Simulation summary

formula  space group  case  functional  remark  result  observed
Sr2Bi2O5  P21/m  Ge substituting for Bi (site 2 of 2), 1 in 8  DFT-PBEsol  -  substitution energy E<sub>sub</sub> -0.5 eV  -
a-Si<sub>0.61</sub>Ti<sub>0.25</sub>Al<sub>0.08</sub>Zr<sub>0.06</sub>O<sub>x</sub>  -  -  r2SCAN+rVV10  a learned potential made the glass; this method failed its lab check; its conductivities tend to be low  Allen–Feldman thermal conductivity κ<sub>AF</sub> at T = 100 K 0.450 W/(m·K); Allen–Feldman thermal conductivity κ<sub>AF</sub> at T = 150 K 0.619 W/(m·K); Allen–Feldman thermal conductivity κ<sub>AF</sub> at T = 200 K 0.736 W/(m·K); Allen–Feldman thermal conductivity κ<sub>AF</sub> at T = 250 K 0.820 W/(m·K); Allen–Feldman thermal conductivity κ<sub>AF</sub> at T = 400 K 0.972 W/(m·K); Allen–Feldman thermal conductivity κ<sub>AF</sub> at T = 500 K 1.03 W/(m·K)  -
SrMgAl<sub>2</sub>Sn  Imm2  -  DFT-r2SCAN  -  reflectance at 450 nm 57 %; reflectance at 550 nm 57 %; reflectance at 633 nm 53 %; reflectance at 650 nm 52 %  -
CsRb<sub>2</sub>Mo<sub>3</sub>F<sub>12</sub>  R-3m  -  r2SCAN+U shifted to the HSE06 gap  -  ordinary index n<sub>o</sub> at 589 nm (E ⊥ c) 1.53; n<sub>c</sub>(589 nm) 1.57  -
a-Si-Ca-O-N (cation ratio Si:Ca = 89:11, N/(N+O) = 0.27)  -  -  DFT-r2SCAN  a learned potential made the glass  zero-frequency dielectric constant 5.940  -
Ca<sub>2</sub>ScNi<sub>3</sub>As<sub>4</sub>  P-4m2  -  DFT-r2SCAN  -  absorptive part ε<sub>2</sub> of the interband dielectric function averaged from 800 to 2500 nm 16  -
Hf3ZrC4  P4/mmm  -  DFT-r2SCAN  -  average volume per atom 13 Å³ per atom  -
C<sub>12</sub>H<sub>14</sub>CoN<sub>4</sub>O<sub>4</sub>S<sub>2</sub>  P-1  -  r2SCAN+rVV10  -  first-neighbor distance r(O–H) 0.97 angstrom; first-neighbor distance r(C–H) 1.08 angstrom; first-neighbor distance r(C–N) 1.18 angstrom; first-neighbor distance r(O–N) 1.33 angstrom; first-neighbor distance r(C–S) 1.62 angstrom; first-neighbor distance r(Co–N) 2.00 angstrom  -
a-Zr<sub>0.57</sub>Hf<sub>0.31</sub>Sr<sub>0.12</sub>O<sub>x</sub>  -  -  DFT-r2SCAN  a learned potential made the glass  zero-frequency dielectric constant 20.077  -
Ta2VSe2S4  Cm  -  r2SCAN+rVV10  -  average volume per atom 20 Å³ per atom  -
zinc-blende gallium nitride  -  -  HSE06+D3  -  theoretical energy gap 3.2 eV  band gap 3.3 eV (zincblende, 0 K, direct)
K<sub>3</sub>GaSe<sub>3</sub>  P2<sub>1</sub>/c  -  DFT-HSE06  -  theoretical minimum direct band gap 3.36 eV; theoretical energy gap including spin-orbit interaction 3.23 eV  -
a-Zr-Hf-La-O-N (cation ratio Zr:Hf:La = 58:27:15, N/(N+O) = 0.28)  -  -  r2SCAN+rVV10  a learned potential made the glass  harmonic heat capacity at 100 K 0.147 J/g·K; harmonic heat capacity at 150 K 0.221 J/g·K; harmonic heat capacity at 200 K 0.278 J/g·K; harmonic heat capacity at 250 K 0.319 J/g·K; harmonic heat capacity at room temperature 0.349 J/g·K; harmonic heat capacity at 400 K 0.387 J/g·K  -
Cs<sub>4</sub>Cd<sub>2</sub>SnSi  Amm2  -  DFT-HSE06  -  enthalpy of formation -0.1 eV atom⁻¹  -
YCuO<sub>3</sub>  Pnma  -  r2SCAN+U  -  enthalpy of formation -2.3 eV atom⁻¹  -
Ba<sub>2</sub>CoSn  R3m  -  DFT-PBEsol  -  near-Fermi-level density of states (DOS, window half-width ≈ 0.2 eV) 1.104 states/eV per atom; mean carrier speed at the Fermi energy 1.884 10⁵ m/s; spin polarisation near the Fermi level -22.23 %; Voigt–Reuss–Hill shear modulus 4.36 GPa; E<sub>VRH</sub> 11.95 GPa; C<sub>11</sub> 37.93 GPa  -
CaNi<sub>2</sub>Pd<sub>2</sub>In<sub>6</sub>  Amm2  -  DFT-PBEsol  -  bulk elastic modulus 95 GPa  -
BeHgGe<sub>2</sub>P<sub>4</sub>  I-4  -  DFT-PBEsol  -  hole effective mass (harmonic mean over directions) 0.191 m0  -
Cs2PaCl6  P-3m1  -  r2SCAN+rVV10  -  m<sub>e</sub>* 11.00 m0  -
cobalt(III) oxide  Pbcn  -  r2SCAN+U  -  m<sub>e</sub>* 3.60 m0  -
LuScCu<sub>2</sub>Si<sub>2</sub>  P-6m2  -  PET-OMat-S (machine-learned potential)  -  enthalpy of formation -0.6 eV atom⁻¹  -
a-Si–N–O–H (58 at.% Si, 15 at.% N, 10 at.% O and 17 at.% H, 2.235 g/cm3)  -  -  r2SCAN+rVV10  a learned potential made the glass  300 K min. thermal conductivity (Cahill-Pohl) 1.1 W/(m·K); high-temperature minimum thermal conductivity (Cahill model) 1.4 W/(m·K); P-wave velocity V<sub>P</sub> 7.00 km s⁻¹; transverse acoustic velocity 4.07 km s⁻¹  -
LaPd<sub>5</sub>  F-43m  -  vdW-DF-cx  -  average volume per atom 18 Å³ per atom  LaPd5 (P6/mmm): volume 17.97 Å³/atom (diffraction)
monoclinic HfO2  P21/c  Sr on Hf's site next to Sr on Hf's site  DFT-HSE06  the host may rearrange around Sr_Hf–Sr_Hf(0); the host may rearrange around Sr_Hf–Sr_Hf(-2)  (2-/0) defect level above the top of the valence band 1.26 eV; (2-/0) defect level below the bottom of the conduction band 4.43 eV  -